Calculated properties

crystal; space group; case; functional; remark; result; expt.
tetragonal NbGa2Al; I-4m2; -; DFT (PBEsol); -; resistivity of a square wire of width 8 nm at room temperature 64.7 μΩ-cm; -
orthorhombic SrPtAl2; Cmcm; -; time-dependent LDA; -; energy of the dominant peak in the electron energy-loss spectrum from time-dependent DFT 14.0 eV; -
tetragonal Cd4SeTe3; P-4m2; -; DFT (PBEsol); -; "modulus of rigidity (Hill average) 14.45 GPa; Young's modulus (Voigt–Reuss–Hill average) 39.08 GPa; C11 68.33 GPa; C12 26.72 GPa; C13 38.18 GPa"; -
orthorhombic Li3Co2TaO6; Fddd; -; r2SCAN+U; -; formation energy -2.3 eV atom⁻¹; -
orthorhombic GeAs2S; Pmmn; -; r2SCAN+D4; -; average volume per atom 23 A^3/atom; -
KOsO2F2; I4/mcm; -; r2SCAN+rVV10; -; "spin polarisation of the current along its most favourable direction 0.0 %; largest altermagnetic band splitting 0.00 eV; mean altermagnetic band splitting 0.000 eV"; -
delafossite CuRhO2; R-3m; temperature: 300; DFT (r2SCAN); -; "fractional four-phonon contribution to the inverse lifetime of heat-carrying phonons at room temperature from Boltzmann transport theory at the r2SCAN level 19 %; MFP below which phonons contribute 50% of κ_lat at room temperature (r²SCAN, BTE) 114.5 nm; relative increase in r²SCAN κ_lat at room temperature on removing phonon-isotope scattering 3.3 %"; -
orthorhombic KAsH2; Imm2; -; DFT (r2SCAN); -; formation energy -0.3 eV atom⁻¹; -
hexagonal Os; P6_3/mmc; at 4.5 GPa; DFT (r2SCAN); -; calculated band gap Eg 0.0 eV; Os (P63/mmc) at ambient pressure: band gap 0 eV (a metal, no gap)
NaCaP; P4/nmm; -; DFT (PBEsol); -; crystallographic density Dx 2.32 g/cm³; -
orthorhombic Cs2Mn3S4; Ibam; -; DFT (r2SCAN); -; "crystallographic density Dx 3.89 g/cm³; energy relative to competing phases -87 meV atom⁻¹; atomization energy per atom 3.87 eV atom⁻¹"; density 3.83 g/cm³ (orthorhombic, single crystal, pycnometry)
rutile SnO2; P4_2/mnm; -4.5% biaxial strain in the (001) plane, other dimensions held; HSE06@PBE; -; calculated band gap Eg 3.8 eV; unstrained SnO2 (rutile, P42/mnm): band gap 3.7 eV
pyrite-type FeSe2; -; -; PET-OMAD-S (machine-learned potential); -; "longitudinal wave speed cL in a polycrystal 6.036 km/s; transverse elastic wave velocity in the polycrystal 3.740 km/s; elastic Debye temperature θD 494.3 K"; FeSe2 (Pnnm): Debye temperature 366 K (calorimetric, near 0 K, from T^3 law)
ScPdCuSi2; I-4m2; -; DFT (r2SCAN); -; "crystallographic density Dx 5.90 g/cm³; energy relative to competing phases -8 meV atom⁻¹; atomization energy per atom 4.97 eV atom⁻¹; DOS at the Fermi level 0.31 per eV per atom"; -
rhombohedral Al2NP; R3m; -; PBE+D3(BJ); -; lowest optical phonon frequency at Γ (imaginary shown as negative) 149.8 1/cm; -
wurtzite AlAs; P6_3mc; -; PET-OMAD-S (machine-learned potential); -; bulk modulus B0 70 GPa; AlAs (F-43m): bulk modulus 78.1 GPa
2H-MoTe2; P6_3/mmc; ultrathin sheet, 1 layer; rev-vdW-DF2; -; energy of cleavage 0.3 J/m2; -
rock-salt HfC; Fm-3m; +2% biaxial strain in the (001) plane, other dimensions held; DFT (PBEsol); -; "average nearest-neighbour interatomic distance 2.303 Å; shortest C–neighbor distance in the first coordination shell 2.303 Å; longest center-to-vertex distance in the C coordination polyhedron 2.349 Å"; -
CsSbSiS4; P21; -; DFT (PBE); -; total magnetic moment per atom 0.0 μB/atom; -
face-centered cubic Pd; -; -; PET-OMAD-S (machine-learned potential); -; "modulus of rigidity (Hill average) 32.33 GPa; Young's modulus (Voigt–Reuss–Hill average) 92.18 GPa; C11 219.8 GPa; C12 198.9 GPa; C44 65.59 GPa; VRH Poisson's ratio 0.425"; shear modulus 44.1 GPa (polycrystal, 293 K), Young's modulus 124 GPa (in tension), C11 224 GPa (single crystal, 298 K), C12 176.04 GPa (fcc, single crystal, 300 K, adiabatic), C44 72 GPa (cubic, single crystal, 298 K, adiabatic), Poisson's ratio 0.39 (fcc)
monoclinic Rb2NbO2(AsO4); P2_1/m; -; DFT (r2SCAN); -; average volume per atom 17 A^3/atom; -
orthorhombic Cr4O; C222; -; DFT (r2SCAN); -; "crystallographic density Dx 6.07 g/cm³; energy relative to competing phases 179 meV atom⁻¹; atomization energy per atom 3.98 eV atom⁻¹; DOS at the Fermi level 0.07 per eV per atom"; -
rhombohedral Lu2(CN2)3; R-3c; -; hybrid DFT (HSE06); -; calculated smallest valence-to-conduction band separation at the same k-point 5.50 eV; -
tetragonal Li6BiSb; P4/mmm; 1 + 1 superlattice; MACE-MPA-0 (machine-learned potential); -; average volume per atom 18 A^3/atom; -
zinc-blende SiGe; -; -2.4% biaxial strain in the (001) plane, other dimensions held; PET-OMat-S (machine-learned potential); without LO-TO splitting; highest-frequency Γ mode without LO–TO splitting 419 1/cm; Si0.5Ge0.5 (diamond-type random alloy, Fd-3m): highest zone-centre phonon 490 cm⁻¹ (film, 300 K, Raman scattering)
hexagonal CuPt; P-6m2; -; DFT (PBEsol); -; "lowest optical phonon frequency at Γ (imaginary shown as negative) 98.51 1/cm; ρph(300 K) in the ab plane 3.517 μΩ-cm; ρph(300 K) along c 7.162 μΩ-cm; EPC constant λ 0.178; mean free path of electrons at room temperature 19.88 nm"; -
Si: silicon with 1 B added and 4 Si removed, in charge state −2, structure f45c5e; -; -; PBEsol; -; ΔE vs. initial structure -1.83 eV; -
rhombohedral Li7NiN2; R-3m; -; DFT (r2SCAN); -; total magnetic moment per atom 0.0 μB/atom; -
BiCuSeO; P4/nmm; at 16 GPa; DFT (PBE); -; lowest optical phonon frequency at Γ (imaginary shown as negative) 71.58 1/cm; -
orthorhombic YFe2SiC; Cmcm; -; DFT (PBEsol); -; "crystallographic density Dx 6.29 g/cm³; DOS at the Fermi level 0.78 per eV per atom"; -
tetragonal NaYF4; P4/mmm; -; DFT (r2SCAN); -; crystallographic density Dx 3.98 g/cm³; NaYF4 (β, fluorite structure, Fm-3m): density 3.87 g/cm³ (298 K)
NH4MnAs3S6; R3; -; DFT (r2SCAN); -; "spin polarisation of the current along its most favourable direction 0.0 %; largest altermagnetic band splitting 0.00 eV; mean altermagnetic band splitting 0.000 eV"; -